Computed values

## Na2BaO4 (#12)
r²SCAN results
E_form: -1.55 eV/atom

## GdP5 (gadolinium phosphide) (#11)
r²SCAN results
mass density: 4.17 g/cm^3
E_coh: 4.13 eV/atom

## silver bismuth sulfide (#12)
r²SCAN results
calculated band gap Eg: 1.03 eV
measured: AgBiS2 (cubic distorted rocksalt, Fm-3m): optical gap = 0.9 eV (bulk)

## Al2UO6 (aluminum uranium oxide) (#162), temperature: 300
Boltzmann equation in r²SCAN results
directionally averaged lattice contribution to the thermal conductivity at 300 K (DFT, r2SCAN): 21.9 W/m-K

## YUAsTe2 (Cmcm)
r²SCAN results
mass density: 7.32 g/cm^3
energy above the convex hull of competing phases: 128 meV per atom
E_coh: 4.66 eV/atom
density of states at the Fermi level: 0.09 per eV per atom

## RePbO4Cl (#176)
r²SCAN+rVV10 results
E_form: -1.64 eV/atom

## Li5Pt6P6 (lithium platinum phosphide) (#229)
PBEsol, at 300 K with vibrations results
vibrationally corrected PBEsol equilibrium volume at 300 K: 15.18 A^3/atom

## lutetium (#194)
r²SCAN results
lowest zone-centre optic mode frequency (negative when imaginary): 68.81 1/cm
ρph(300 K) in the ab plane: 72.81 μΩ·cm
phonon contribution to the c-axis resistivity at 300 K: 31.73 μΩ·cm
electron-phonon coupling constant λ: 0.655
electron mean free path λ (300 K): 2.301 nm
measured: resistivity = 76.6 μΩ cm (in the basal plane, 295 K, handbook value), resistivity = 34.7 μΩ cm (single crystal, along c, 298 K), electron–phonon coupling constant = 0.31

## ilmenite sodium niobate
evGW0 results
calculated band gap Eg: 6.66 eV
measured: NaNbO3 (Pbcm): band gap = 3.4 eV (photoconductivity)

## LiYTe2 (lithium yttrium telluride) (#166)
r²SCAN+rVV10 results
atomic volume: 28.5 A^3/atom

## TiRuIrAl (P4mm), +2% uniaxial strain along [110], other dimensions held
GGA-PBE results
lowest zone-centre optic mode frequency (negative when imaginary): 128.8 1/cm

## Bi2Te2Se (#164)
rev-vdW-DF2 results
net magnetization: 0.00 μ_B/atom

## CPNCl2 (#4)
r²SCAN+D4 results
net magnetization: 0.00 μ_B/atom

## RbCdI3·H2O (#9)
r²SCAN+rVV10 results
mass density: 4.21 g/cm^3
energy above the convex hull of competing phases: 11 meV per atom
E_coh: 2.85 eV/atom
measured: density = 3.9 g/cm³ (single crystal, measured density)

## cubic double perovskite TaScBa2O6, temperature: 300
Boltzmann equation in r²SCAN results
directionally averaged lattice contribution to the thermal conductivity at 300 K (DFT, r2SCAN): 7.8 W/m-K
minimum principal component of κph(300 K) from the BTE at the r²SCAN level: 7.82 W/m-K
ratio of κL in the most conductive direction to that in the least conductive at 300 K (Boltzmann transport, r²SCAN): 1.00
⟨Γ/ω⟩ (phonon BTE, r2SCAN, 300 K): 1.7 %
Wigner coherence term as a fraction of the total lattice thermal conductivity at 300 K (r2SCAN, Boltzmann transport): 5 %

## Rb2PdH2 (rubidium palladium hydride) (#139)
HSE results
calculated band gap Eg: 1.75 eV

## HfOsSi (hafnium osmium silicide) (#189)
rev-vdW-DF2 results
E_form: -0.81 eV/atom

## SnGeO4 (#14)
GGA-PBEsol results
calculated band gap Eg: 1.06 eV

## intermetallic Pt2Ga3 (#164)
r²SCAN results
calculated band gap Eg: 0.00 eV

## Sr2CrRuO6 (strontium chromium ruthenium oxide) (#36), transition: Curie
r²SCAN linear response, Monte Carlo results
TC from linear-response Jij: 642 K

## calcite (calcium carbonate)
MS2 results
electron effective mass: 1.68 m_e

## CsCl-type AgLi (#221)
LAK results
atomic volume: 17.7 A^3/atom
measured: volume = 15.90 Å³/atom (diffraction)

## intermetallic Y3Au2 (#148)
r²SCAN results
atomic volume: 25.9 A^3/atom
measured: Y3Au2 (P4/mbm): volume = 25.38 Å³/atom (293 K, diffraction)

## intermetallic Sc2Cr4InGa (#166)
r²SCAN+rVV10 results
mass density: 5.86 g/cm^3
energy above the convex hull of competing phases: 68 meV per atom
E_coh: 3.89 eV/atom